{"formula": "Ca3MgC", "sg": "Pm-3m", "xc": "LAK", "computed band gap [eV]": 0.00}
{"formula": "Fm-3m Cu(111) on top of R-3c RhF3(0001), lattice match 3", "xc": "r2SCAN+rVV10", "remark": "this method failed a lab check: work of separation", "work of separation [J/m²]": 2.14}
{"formula": "monoclinic Cu2Ni4Si7", "sg": "C2/m", "xc": "r2SCAN", "absorption of a small sphere in water (400 to 700 nm) [μm²/μm³]": 13, "absorption of a small sphere in water (700 to 1350 nm) [μm²/μm³]": 5.7}
{"formula": "orthorhombic InCu6Ge", "sg": "Pmm2", "xc": "PBEsol", "computed band gap [eV]": 0.00}
{"formula": "SrPt2", "sg": "Fd-3m", "xc": "PBEsol with spin–orbit coupling", "phonon energy below which half of the resistivity at 77 K lies [meV]": 11}
{"formula": "triclinic Ag2SbTe5", "sg": "P-1", "xc": "r2SCAN+rVV10", "electrons per atom (filled shells, Te 5s)": 1.9, "band centre from the Fermi level (filled shells, Te 5s) [eV]": -11.70, "electrons per atom (filled shells, Te 5p)": 4.2, "band centre from the Fermi level (filled shells, Te 5p) [eV]": -3.43}
{"formula": "PdSe2 on MoTe2", "xc": "r2SCAN+rVV10 with HSE06 band edges", "electron barrier from the lower sheet into the upper [eV]": 0.0797}
{"formula": "hexagonal Nb6Ba3Si4O26", "sg": "P-62m", "xc": "r2SCAN", "mean electron effective mass [electron masses]": 1.20}
{"formula": "orthorhombic V2CrCN2", "sg": "Fmmm", "case": "-1% biaxial strain in the (001) plane", "xc": "PBEsol", "longest distance from V to its first shell of neighbours [Å]": 2.220, "strain normal to the (001) plane [%]": 0.653}
{"formula": "Sc2ZrZn3", "sg": "P-3m1", "xc": "r2SCAN", "net magnetic moment [μB per atom]": 0.00}
{"formula": "VI2Br", "sg": "C2/m", "xc": "r2SCAN+U+rVV10 shifted to the HSE06 gap", "refractive index at long wavelengths": 2.36, "electronic permittivity": 5.58, "refractive index at 589 nm": 2.88, "birefringence at long wavelengths": 0.257, "birefringence at 589 nm": 1.550, "onset of direct absorption at 1 per μm [eV]": 1.69}
{"formula": "trigonal SnGa6In2", "sg": "P-3m1", "xc": "r2SCAN", "remark": "elastically unstable", "elastic constant (C11) [GPa]": 65.4, "elastic constant (C12) [GPa]": 47.6, "elastic constant (C13) [GPa]": 35.6, "elastic constant (C33) [GPa]": 85.8, "elastic constant (C44) [GPa]": -1.6, "elastic constant (C14) [GPa]": -3.9}
{"formula": "tetragonal LaSrC4", "sg": "I41/amd", "xc": "r2SCAN", "density [g/cm³]": 4.28, "cohesive energy [eV/atom]": 6.25, "states at Fermi level [per eV per atom]": 0.17}
{"formula": "monoclinic SnAu5", "sg": "C2/m", "experimental value": "SnAu5 (ζ′, hcp, R32): formation enthalpy = -34.8 kJ/mol", "xc": "WC", "remark": "doubtful: it includes the strain energy of another functional's geometry", "formation energy [eV per atom]": -0.06}
{"formula": "tetragonal HgMgTe2", "sg": "P-4m2", "case": "valence-band holes", "xc": "HSE06 with spin–orbit coupling", "highest power factor over relaxation time (300 K) [×10¹⁰ W/(m K² s)]": 6.3, "highest power factor over relaxation time (600 K) [×10¹⁰ W/(m K² s)]": 18, "highest power factor over relaxation time (900 K) [×10¹⁰ W/(m K² s)]": 36}
{"formula": "Ba2IrO4", "sg": "P4/mmm", "experimental value": "Ba2IrO4 (I4/mmm): Néel temperature = 243 K (by resonant magnetic x-ray scattering, on a single crystal)", "xc": "r2SCAN", "Neel temperature [K]": 51, "mean field temperature [K]": 99, "Curie Weiss temperature [K]": -112, "magnon bandwidth [meV]": 18, "fastest magnon speed [km/s]": 10, "slowest magnon speed [km/s]": 5.1}
{"formula": "PtSnTe", "sg": "P213", "xc": "HSE06", "computed least direct gap [eV]": 0.53, "computed band gap with spin-orbit coupling [eV]": 0.28, "computed least direct gap with spin-orbit coupling [eV]": 0.50}
{"formula": "uvarovite (Cr2Ca3Si3O12)", "experimental value": "C44 = 84 GPa (uvarovite, garnet, single crystal, 298 K)", "xc": "vdW-DF3-opt2", "elastic constant C33 [GPa]": 295, "elastic constant C44 [GPa]": 80.2, "elastic constant C66 [GPa]": 80.2}
{"formula": "monoclinic FeNiS4", "sg": "P21/c", "case": "at 300 K", "xc": "r2SCAN", "lattice thermal conductivity within one 100 nm grain (a) [W/(m K)]": 11, "lattice thermal conductivity within one 100 nm grain (b) [W/(m K)]": 11, "lattice thermal conductivity within one 100 nm grain (c) [W/(m K)]": 11}
{"formula": "rhombohedral Sr4Se3S", "sg": "R-3m", "case": "La_Sr defect, site 6c at 0 0 0.38", "xc": "r2SCAN+rVV10 with HSE06 band edges", "remark": "further charges may be stable", "unpaired electrons (charge +1)": 0.00, "unpaired electrons (charge 0)": 1}
{"formula": "rhombohedral Al3Au6La2", "sg": "R-3c", "xc": "r2SCAN", "elastic constant (C11) [GPa]": 160, "elastic constant (C12) [GPa]": 86.8, "elastic constant (C13) [GPa]": 90.6, "elastic constant (C33) [GPa]": 155, "elastic constant (C44) [GPa]": 35.4, "elastic constant (C14) [GPa]": -6.7}
{"formula": "monoclinic Sn3Ca2O8", "sg": "C2/m", "case": "at 600 K", "xc": "r2SCAN", "lattice thermal conductivity (a) [W/(m K)]": 3.9, "lattice thermal conductivity (b) [W/(m K)]": 5.5, "lattice thermal conductivity (c) [W/(m K)]": 6.0}
{"formula": "monoclinic CoNi2Mn2", "sg": "Cm", "xc": "BEEF-vdW", "density of states within about 0.4 eV of the Fermi level [states/eV per atom]": 1.394, "spin polarisation near the Fermi level [%]": -26.51, "largest spin moment on one atom [μB]": 1.410}
{"formula": "monoclinic Al2Cu2Se3S", "sg": "C2", "xc": "r2SCAN", "remark": "signs depend on the cell's orientation", "Pockels coefficient (r22) [pm/V]": -0.27}
{"formula": "defect chalcopyrite Al2HgTe4", "xc": "r2SCAN with spin–orbit coupling", "undoped carriers of each sign (600 K) [per cm³]": 1.1e+14, "undoped carriers of each sign (900 K) [per cm³]": 1.9e+16}
{"formula": "CaNpRh5P2", "sg": "P4/mmm", "xc": "r2SCAN", "states at Fermi level with spin-orbit coupling [per eV per atom]": 0.43}
{"formula": "tetragonal GaAgCl4", "sg": "I-4", "xc": "r2SCAN+rVV10", "computed band gap [eV]": 3.66}
{"formula": "orthorhombic B2PN", "sg": "Amm2", "xc": "GW (G0W0 from HSE06)", "computed band gap [eV]": 1.39}
{"formula": "tetragonal VRb2F4", "sg": "I4/mmm", "case": "spins 120° spiral", "xc": "PBEsol+U", "net magnetic moment [μB per atom]": 0.00}
{"formula": "cubic Cu4MgNd", "sg": "F-43m", "xc": "r2SCAN", "formation energy [eV per atom]": -0.18}
{"formula": "orthorhombic CaN2H6Cl2", "sg": "Imma", "xc": "r2SCAN+rVV10", "energy above hull [meV/atom]": 0.0, "cohesive energy [eV/atom]": 3.67, "density [g/cm³]": 1.69}
{"formula": "Sc1.3Y0.7Si2O7", "sg": "C2/m", "case": "randomly mixed alloy", "xc": "r2SCAN", "remark": "The cell didn't keep the structure that is given, since the atoms of one kind of site moved 0.12 Å together, so its values are those of a distorted form", "formation energy [eV per atom]": -3.46}